{"compound": "BaAg₂SiO₄", "space_group": "I222", "method": "r2SCAN meta-GGA", "nearest neighbours (Si–O) [Å]": 1.65, "nearest neighbours (Ag–O) [Å]": 2.26, "nearest neighbours (Ba–O) [Å]": 2.85}
{"compound": "Zr₅MoRu₄", "space_group": "P4/mmm", "method": "r2SCAN meta-GGA", "absorption of a small sphere in water (400 to 700 nm) [μm²/μm³]": 11, "absorption of a small sphere in water (700 to 1350 nm) [μm²/μm³]": 4.6}
{"compound": "Ba₅PbI₄", "space_group": "I4/m", "method": "r2SCAN+rVV10", "plasma frequency [eV]": 2.77, "rms Fermi velocity [×10⁵ m/s]": 5.38, "resistivity times mean free path [×10⁻¹⁶ Ω m²]": 35.6, "lowest plasma frequency [eV]": 2.57, "highest plasma frequency [eV]": 3.12, "resistivity times mean free path along best axis [×10⁻¹⁶ Ω m²]": 28.7}
{"compound": "Pb₂HIO₆", "space_group": "P1", "method": "r2SCAN shifted to the HSE06 gap", "refractive index at 589 nm (at 50° from a)": 2.09, "refractive index at 589 nm (at 27° from b)": 2.13, "refractive index at 589 nm (at 40° from c)": 2.14}
{"compound": "langbeinite-type K₂Ni₂(SO₄)₃", "method": "r2SCAN+U", "electron density of states mass [m_e]": 18, "effective density of conduction states at 300 K [per cm³]": 1.8e+21, "distance to the next conduction band of its spin [eV]": 0.00, "hole mass [m_e]": 19, "hole density of states mass [m_e]": 12, "effective density of valence states at 300 K [per cm³]": 1e+21}
{"compound": "Ba2AgGa2", "space_group": "C2/m", "method": "r2SCAN meta-GGA", "field gradient Vzz (Ag) [×10²¹ V/m²]": 14.1, "field gradient's asymmetry (Ag)": 0.43}
{"compound": "Y₂IrPtGa₄", "space_group": "Amm2", "method": "r2SCAN meta-GGA", "formation energy [eV per atom]": -0.93}
{"compound": "K2NiF4-structured Sr₂TiO₄(001)–Ni(111) interface", "method": "r2SCAN+rVV10", "spacing [Å]": 2.40}
{"compound": "BaSr₃Pd₂O₄F₄", "space_group": "P4mm", "method": "r2SCAN meta-GGA", "magnetisation [T]": 0.008, "spin polarisation at Fermi level [%]": -55}
{"compound": "SrAg₉Zn₃", "space_group": "C2/m", "method": "r2SCAN meta-GGA", "mean Bader basin volume (Sr) [Å³]": 18.6, "mean Bader basin volume (Ag) [Å³]": 19.4, "mean Bader basin volume (Zn) [Å³]": 14.4}
{"compound": "Ti₃GaO", "space_group": "Cmcm", "system": "spin-orbit: if heavy", "method": "r2SCAN with the coupling to phonons", "Sommerfeld coefficient γ in r2SCAN, with any correction for spin-orbit coupling [mJ/(mol K²)]": 12.43}
{"compound": "yttrium gallium garnet (Y₃Ga₅O₁₂)", "system": "r2SCAN-optimized structure", "lab value": "optical gap 5.5 eV (295 K, absorption onset)", "method": "PBE0", "calculated band gap [eV]": 6.07}
{"compound": "KI2", "space_group": "I4/mmm", "method": "r2SCAN+rVV10", "electron density of states mass [m_e]": 1.1, "effective density of conduction states at 300 K [per cm³]": 3.1e+19, "distance to the next conduction band [eV]": 2.18, "hole mass [m_e]": 0.73, "hole density of states mass [m_e]": 3.8, "effective density of valence states at 300 K [per cm³]": 1.9e+20}
{"compound": "SrPa₂S₆", "space_group": "P3̄1m", "method": "r2SCAN+rVV10 shifted to the HSE06 gap", "refractive index at long wavelengths": 2.40, "electronic permittivity": 5.75, "refractive index at 589 nm": 2.59, "birefringence at long wavelengths": 0.207, "birefringence at 589 nm": 0.278, "Abbe number": 8.3}
{"compound": "Ba₂CaCuMn₂F₁₄", "space_group": "C2/c", "method": "r2SCAN+U", "energy above hull [meV/atom]": 0.0, "density [g/cm³]": 4.58}
{"compound": "amorphous Lu0.6Hf0.4O1.24N0.31 on Ge7Sn", "method": "dielectric-dependent PBE0", "remark": "a learned potential made the glass; this method failed its lab check", "calculated insulator gap [eV]": 4.579}
{"compound": "Ca₃Mg₁₁", "space_group": "Immm", "method": "r2SCAN meta-GGA", "colour CIELAB (L*)": 91, "colour CIELAB (a*)": 0.00, "colour CIELAB (b*)": 1, "colour CIELAB (C*)": 1}
{"compound": "ZnGa₂SnO₆", "space_group": "R3", "system": "uniaxial strain ε = +1% along [112̄0]", "method": "HSE06 hybrid DFT", "mean electron effective mass [electron masses]": 0.24}
{"compound": "NbNiRhPt", "space_group": "I-4m2", "method": "r2SCAN meta-GGA", "colour CIELAB (L*)": 81, "colour CIELAB (a*)": -2, "colour CIELAB (b*)": -1, "colour CIELAB (C*)": 2}
{"compound": "FeSb(P₂O₇)₂", "space_group": "Pna2₁", "method": "r2SCAN+U", "volume [Å³ per atom]": 12.4}
{"compound": "SrMgPd (001)", "space_group": "Pnma", "system": "outermost layer Sr, subsurface Pd", "method": "r2SCAN meta-GGA", "surface energy [J/m²]": 0.75}
{"compound": "kagome FeGe", "lab value": "FeGe (B20, P213): saturation moment per atom 0.5 μB (bulk, field-saturated helimagnet)", "method": "r2SCAN meta-GGA", "net magnetic moment [μB per atom]": 0.00}
{"compound": "Zr₃Al₂O", "space_group": "P4₁32", "method": "r2SCAN meta-GGA", "states at the Fermi level per eV per atom of its element (Zr 4d)": 0.47, "states at the Fermi level per eV per atom of its element (Al 3p)": 0.12, "states at the Fermi level per eV per atom of its element (O 2p)": 0.034}
{"compound": "BiAsSe", "space_group": "C2/m", "system": "P = 1.5 GPa", "method": "rVV10", "lowest optical phonon at the zone centre (negative if imaginary) [cm⁻¹]": -39.61}
{"compound": "Cs3RbBr4F4", "space_group": "Amm2", "method": "GGA-PBEsol", "bulk modulus [GPa]": 20}
{"compound": "ScHf₄Zn₅", "space_group": "P4/mmm", "method": "r2SCAN meta-GGA", "mean Bader charge (Sc) [e]": 1.43, "mean Bader charge (Hf) [e]": 1.06, "mean Bader charge (Zn) [e]": -1.14}
{"compound": "Cu₂GaAlS₄", "space_group": "I4̄", "method": "r2SCAN meta-GGA", "remark": "signs depend on the cell's orientation", "piezoelectric stress coefficient (e14) [C/m²]": 0.11, "piezoelectric stress coefficient (e15) [C/m²]": 0.03, "piezoelectric stress coefficient (e31) [C/m²]": 0.02, "piezoelectric stress coefficient (e36) [C/m²]": 0.11}
{"compound": "Ga₀.₀₆₂₅In₀.₉₃₇₅As/GaSb₀.₈₁₂₅As₀.₁₈₇₅ heterojunction on a (001) In₀.₉₃₇₅Al₀.₀₆₂₅As substrate", "method": "HSE06 + spin-orbit coupling", "electron barrier from the first layer into the second [eV]": 0.676, "hole barrier from the first layer into the second [eV]": -0.515, "calculated first layer's gap [eV]": 0.315, "calculated second layer's gap [eV]": 0.476}
{"compound": "Ca₃In₂As₄", "space_group": "Pnnm", "system": "electrons in the conduction band", "method": "HSE06 + spin-orbit coupling", "Seebeck coefficient at 600 K (doping 1e+18 per cm³) [μV/K]": -336, "Seebeck coefficient at 600 K (doping 1e+19 per cm³) [μV/K]": -180, "Seebeck coefficient at 600 K (doping 1e+20 per cm³) [μV/K]": -133}
{"compound": "MgNiPdIn", "space_group": "F-43m", "method": "r2SCAN meta-GGA", "bulk modulus [GPa]": 122}
{"compound": "Cu₂Al₉", "space_group": "P2₁/c", "system": "[010]–[100] shear strain: +2.25%", "method": "r2SCAN meta-GGA", "mean distance to the nearest neighbour [Å]": 2.489, "shortest distance from Al to its first shell of neighbours [Å]": 2.448, "longest distance from Al to its first shell of neighbours [Å]": 3.147}
{"compound": "LuNbO₄", "space_group": "P2/c", "system": "Co incorporated on the Nb sublattice", "method": "r2SCAN with HSE06 band edges", "remark": "further charges may be stable", "transition level above valence band (-2/-3) [eV]": 3.45, "transition level below conduction band (-2/-3) [eV]": 1.52}